Within DFT-r2SCAN, tetragonal CaPtGeSi2 (No. 107) is found to have an ε′(633 nm) of 0.75 and an imaginary permittivity ε″ at 633 nm of 13. Within r2SCAN with HSE06 band edges, Dy on a CdSe(10-10) substrate (remark: this method failed a lab check: a barrier's change between two contacts on one III–V crystal; this method failed a lab check: a barrier's change between two nitrides or other such compounds on Si or Ge; 4f levels left out) is found to have a Schottky barrier to the conduction band of -0.52 eV and a Schottky barrier to the valence band of 1.94 eV. a face-centered cubic Au(110) contact on orthorhombic P2O5(100) was studied in r2SCAN+rVV10 with HSE06 band edges (remark: this method failed a lab check: a barrier's change between two metals on one substrate), where its Schottky barrier to the conduction band equals 1.55 eV and its Schottky barrier to the valence band equals 6.06 eV. Within DFT-r2SCAN, CaPdAu2 (R-3m) is found to have a reflectivity for light of wavelength 450 nm of 54 %, a reflectivity for light of wavelength 550 nm of 56 %, a reflectivity for light of wavelength 633 nm of 59 % and a reflectivity for light of wavelength 650 nm of 60 %. Within DFT-HSE06, rhombohedral BaGa2PbO6 (No. 148) is found to have a heat of formation of -1.8 eV per atom. Within r2SCAN + spin-orbit coupling, monoclinic C4H7LiO6 (No. 14) is found to have a valence-band spin splitting of 0.00 meV, a spin-splitting parameter α of the valence band of 0.00 eV Å, a spin splitting of the conduction band of 0.00 meV and a conduction-band spin-splitting constant α of 0.00 eV Å. Within DFT-r2SCAN, the rhombohedral Lu2Fe3Al(10-11) surface (No. 166) is found to have a γ_surf of 1.8 J m⁻². tetragonal titanium monotelluride (No. 109) was studied in DFT-r2SCAN, where its dNN(Ti–Te) equals 2.79 Å. orthorhombic GaSnSbO6 (No. 65) was studied in DFT-r2SCAN, where its modulus of rigidity equals 106 GPa and its Young's modulus (Y) equals 272 GPa. a film of monoclinic BiSe2(10-1) on tetragonal Zn3P2(101) was studied in r2SCAN+rVV10, where its ideal work of separation equals 0.83 J m⁻² and its shortest interatomic distance across the interface equals 2.30 Å. tetragonal Sr4YS5 (No. 87) was studied in r2SCAN+rVV10, where its worst-axis resistivity scaling figure of merit ρ0 × λ equals 41.5 ×10⁻¹⁶ Ω m². CoIr2S5 (P21/m) was studied in HSE06+D3, where its atomic volume equals 17 Å3/atom. Within r2SCAN+rVV10, the 121Sb Mössbauer parameters of tetragonal Sr5SbP2 (No. 140) is found to have an isomer shift at Sb nuclei (InSb standard) of 1.40 mm/s, a Sb Mössbauer quadrupole coupling constant e²qQ of 1.12 mm/s, a Sb-site Vzz of -2.56 ×10²¹ V/m² and a (Vxx − Vyy)/Vzz at the Sb site of 0.00. monoclinic MgSb2Se4 (No. 12) was studied in r2SCAN + spin-orbit coupling (remark: The undoped crystal's own electrons and holes change the coefficient by 10 μV/K or more up to 10¹⁸ per cm³ at 900 K, and the second set's often at heavier doping and lower temperature too. Those values hang on the gap, and on giving electrons and holes the same relaxation time. r2SCAN usually makes a gap too narrow. HSE06 gives these bands a gap of 1.21 eV), where its Seebeck coefficient along the most conductive principal axis at 600 K without doping equals -721 μV/K, its Seebeck coefficient along the most conductive principal axis at 900 K without doping equals -485 μV/K, its intrinsic thermopower along the second most conductive direction at 600 K equals -98 μV/K, its intrinsic thermopower along the second most conductive direction at 900 K equals -61 μV/K, its intrinsic Seebeck coefficient along the least conductive principal axis at 600 K equals 188 μV/K and its intrinsic Seebeck coefficient along the least conductive principal axis at 900 K equals 146 μV/K. triclinic Sr2CoIrO6 (No. 2) was studied in r2SCAN+U (remark: has imaginary modes), where its frequency of the most unstable phonon mode equals -17 cm-1 and its highest lattice vibrational frequency equals 739 cm-1. Within DFT-HSE06, hexagonal lanthanum bromide (No. 194) is found to have a calculated minimum direct band gap of 4.130 eV. When LaBr3 (P63/m) is measured, the band gap is 5.9 eV. a WSTe/W0.25Mo0.75Se2 van der Waals heterostructure was studied in r2SCAN+rVV10 with HSE06 band edges (remark: this method failed a lab check: barrier for holes), where its valence band offset ΔEv (positive if lower in WSTe) equals -0.826 eV. Within DFT-r2SCAN, tetragonal Hf2CrZn (No. 123) is found to have a reflectivity for light of wavelength 450 nm of 50 %, a reflectivity for light of wavelength 550 nm of 50 %, a reflectivity for light of wavelength 633 nm of 51 % and a reflectivity for light of wavelength 650 nm of 51 %. rhombohedral YOF(0001) with an orthorhombic Ca2Si(100) overlayer was studied in r2SCAN+rVV10 with HSE06 band edges, where its valence band offset ΔEv (positive if lower in YOF) equals 5.78 eV and its conduction band offset ΔEc (positive if lower in YOF) equals -0.205 eV. Within HSE06 + spin-orbit coupling, free carriers (electrons) in anatase titanium dioxide (No. 141) is found to have a maximum PF/τ at 300 K of 5.4 ×10¹⁰ W/(m K² s), a maximum PF/τ at 600 K of 15 ×10¹⁰ W/(m K² s) and a maximum PF/τ at 900 K of 25 ×10¹⁰ W/(m K² s). LiMn(CO3)2 (P-1) was studied in r2SCAN+U shifted to the HSE06 gap, where its refractive index n (λ → ∞) equals 1.87, its ion-clamped dielectric constant equals 3.49, its refractive index at 589 nm equals 1.93, its zero-frequency electronic birefringence Δn(0) equals 0.417, its Δn(589 nm) equals 0.489 and its Abbe no. equals 15. Within r2SCAN+rVV10 with HSE06 band edges, orthorhombic LaGaO3(001) with a SiC(110) (F-43m) overlayer is found to have a valence band offset ΔEv (positive if lower in LaGaO3) of 2.19 eV and a conduction band offset ΔEc (positive if lower in LaGaO3) of -1.09 eV. Within r2SCAN+U, cubic Ca3Cr2Ti3O12 (No. 230) is found to have a dNN(Ti–O) of 1.82 Å, a dNN(Cr–O) of 2.00 Å and a dNN(Ca–O) of 2.41 Å. tetragonal W2Co (No. 140) was studied in DFT-r2SCAN, where its CIELAB lightness L* equals 80, its a* equals 1, its b* (CIELAB color) equals 2 and its chroma (C*ab) equals 2. Within r2SCAN+rVV10, orthorhombic Cs2CuSb (No. 63) is found to have a me*[010] of 0.37 m_e, an electron effective mass along the a axis of 0.58 m_e and an electron effective mass along c of 0.73 m_e. trigonal CsMgUBr6 (No. 163) was studied in r2SCAN+U shifted to the HSE06 gap, where its refractive index n (λ → ∞) equals 1.72, its ion-clamped dielectric constant equals 2.94, its refractive index at 589 nm equals 1.76, its zero-frequency electronic birefringence Δn(0) equals 0.024, its Δn(589 nm) equals 0.033 and its Abbe no. equals 17. orthorhombic barium zincate (No. 62) was studied in DFT-r2SCAN, where its E_above_hull equals 42 meV per atom, its E_coh per atom equals 4.52 eV per atom and its mass per unit volume equals 5.97 g/cm^3. Ni4Cu2Si7 (C2/m) was studied in DFT-r2SCAN, where its elastic tensor component C46 equals -15.4 GPa. monoclinic Sr2AgBr5 (No. 15) was studied in r2SCAN+rVV10, where its conduction-band effective mass normal to the (001) plane equals 0.34 m_e, its electron effective mass along the a axis equals 0.35 m_e and its me*[010] equals 0.41 m_e. Within DFT-r2SCAN, triclinic Bi3In4S10 (No. 2) is found to have an E_above_hull of 9 meV per atom, an E_coh per atom of 3.32 eV per atom, a mass per unit volume of 5.85 g/cm^3 and a ΔHf (incl. SOC) of -0.567 eV per atom. Within DFT-r2SCAN, monoclinic Au8Zn3 (No. 12) is found to have an average interband ε₂ between 800 and 2500 nm of 34. trigonal LaAgCdSb2 (No. 156) (external pressure of 4 GPa) was studied in DFT (LDA), where its lowest optical-branch frequency at the BZ center (negative for an imaginary mode) equals 48.26 cm-1.